Calculated properties

DFT-r2SCAN predicts that Y2Ir3Pd2B4 (No. 69) has a bulk modulus of 201 GPa.
DFT-HSE06 predicts that Ca3Cr2Si4O14 (No. 15) has a calculated least direct gap of 4.33 eV.
a fit to the RPA's screening (on r²SCAN's bands) gives hexagonal YGaO3 (P63cm) an inverse range of the screening of 1.43 Å⁻¹.
DFT-r2SCAN gives Sr2Hf3O8 (No. 12) (at T = 300 K) a frequency below which heat is carried in 100 nm grains (50%) of 63 cm-1 and a frequency below which heat is carried in 100 nm grains (90%) of 191 cm-1.
DFT-r2SCAN predicts that MgAl10O16 (No. 160) has a largest shear thickness coupling k2 of 0.6 %, a largest clamped film e31f of 0.24 C/m² and a largest harvesting figure of 0.8 GPa.
DFT-HSE06 predicts that InAtBr2 (No. 12) has a calculated band gap of 2.3 eV.
r²SCAN+D4 gives cubic BaF2 (Fm-3m) an isotropic shear modulus of 25.8 GPa, an isotropic Young's modulus of 67.9 GPa, an isotropic Poisson's ratio of 0.318, an elastic constant C11 of 95.1 GPa, an elastic constant C12 of 45.6 GPa and an elastic constant C13 of 45.6 GPa. Experimentally, it has a shear modulus of 25.1 GPa (fluorite), a Young's modulus of 65.3 GPa (single crystal, in the (111) plane, from single-crystal elastic compliances), a Poisson's ratio of 0.31 (cubic, 293 K, polycrystal average from single-crystal data), a C11 of 90 GPa (300 K) and a C12 of 41.1 GPa (at 300 K, by ultrasonic pulse echo, on a single crystal).
DFT-r2SCAN predicts that Ag2PdF8 (No. 14) has a Curie temperature of 38 K, a mean field temperature of 55 K, a Curie Weiss temperature of 55 K, a magnon bandwidth of 51 meV, a spin wave stiffness of 74 meV Å² and an exchange stiffness of 0.42 pJ/m.
DFT-r2SCAN predicts that Mg3Pt4In4 (No. 71) has a colour CIELAB (L*) of 85, a colour CIELAB (a*) of 3, a colour CIELAB (b*) of 3 and a colour CIELAB (C*) of 4.
DFT-r2SCAN gives Ag12Au3In (No. 123) a reflectance (450 nm) of 81 %, a reflectance (550 nm) of 90 %, a reflectance (633 nm) of 90 % and a reflectance (650 nm) of 90 %.
DFT-r2SCAN predicts that Sc3InS (No. 221) has a field gradient Vzz (Sc) of -5.84 ×10²¹ V/m², a field gradient's asymmetry (Sc) of 0.00, a quadrupole coupling size (Sc) of 31.1 MHz, a highest NQR line (Sc) of 6.66 MHz, a field gradient Vzz (In) of 0.00 ×10²¹ V/m² and a field gradient Vzz (S) of 0.00 ×10²¹ V/m².
DFT-r2SCAN gives Ir2CuInB (No. 123) a colour CIELAB (L*) of 72, a colour CIELAB (a*) of -1, a colour CIELAB (b*) of 5 and a colour CIELAB (C*) of 5.
r²SCAN+rVV10 predicts that C26H10F2N4Se2 (No. 2) has an electrons per atom (filled shells, C 2p) of 2.6, a band centre from the valence band top (filled shells, C 2p) of -5.42 eV, an electrons per atom (filled shells, H 1s) of 0.7, a band centre from the valence band top (filled shells, H 1s) of -6.21 eV, an electrons per atom (filled shells, N 2p) of 3.5 and a band centre from the valence band top (filled shells, N 2p) of -4.01 eV.
DFT-HSE06 gives BiMn2O5 (Pbam) a sizes of the largest moments within atomic spheres (Mn) of 3.30 μB.
DFT-r2SCAN gives Nd2ReC2 (Pnma) a mean Bader charge (Nd) of 1.52 e, a mean Bader charge (Re) of 0.18 e and a mean Bader charge (C) of -1.61 e.
PBE+D3 predicts that Bi2Mo3O12 (P21/c) (remark: D3 may have made this false; it relaxed far from the starting structure) has a volume of 15 Å³/atom. When Bi2Mo3O12 (P21/c) is measured, the volume is 14.13 Å³/atom (296 K, diffraction).
DFT-r2SCAN gives Ac5O4(TeO3)2I3 (No. 12) an energy above hull of 0.0 meV/atom, a cohesive energy of 5.45 eV/atom, a density of 7.09 g/cm³ and a formation energy with spin-orbit coupling of -2.724 eV/atom.
DFT-r2SCAN gives Ti3Pd12Zn (P4/mmm) an electrons per atom (filled shells, Ti 3d) of 2.6, a band centre from the Fermi level (filled shells, Ti 3d) of -2.54 eV, an electrons per atom (filled shells, Pd 4d) of 9.3, a band centre from the Fermi level (filled shells, Pd 4d) of -3.01 eV, an electrons per atom (filled shells, Zn 3d) of 10 and a band centre from the Fermi level (filled shells, Zn 3d) of -6.87 eV.
r²SCAN+U predicts that MgV3O8 (No. 8) (remark: has imaginary modes; without LO-TO splitting) has a highest zone-center phonon of 1019 cm-1.
r²SCAN with HSE06 band edges predicts that v_{Ge} in K2NiF4-type Ca2GeO4 (No. 139) has an emission width at 300 K (electron capture at charge -3) of 0.61 eV.
DFT-HSE06 predicts that ZrCoNiZn (No. 216) has a formation energy of -0.2 eV/atom.
r²SCAN+rVV10 with HSE06 band edges predicts that MoP(0001)/4H SiC(0001)A, lattice match 3 (remark: this method failed a lab check: a barrier's change between two metals on one substrate) has an electron barrier of 1.63 eV and a hole barrier of 1.51 eV.
r²SCAN with HSE06 band edges gives the interface between In and InGaP2(001) (remark: this method failed a lab check: a barrier's change between two contacts on one III–V crystal; this method failed a lab check: a barrier's change between two nitrides or other such compounds on Si or Ge) an electron barrier of 0.941 eV and a hole barrier of 0.792 eV.
OFR2 gives Pd3Ga (No. 194) a density of states within about 0.2 eV of the Fermi level of 0.872 states/eV per atom.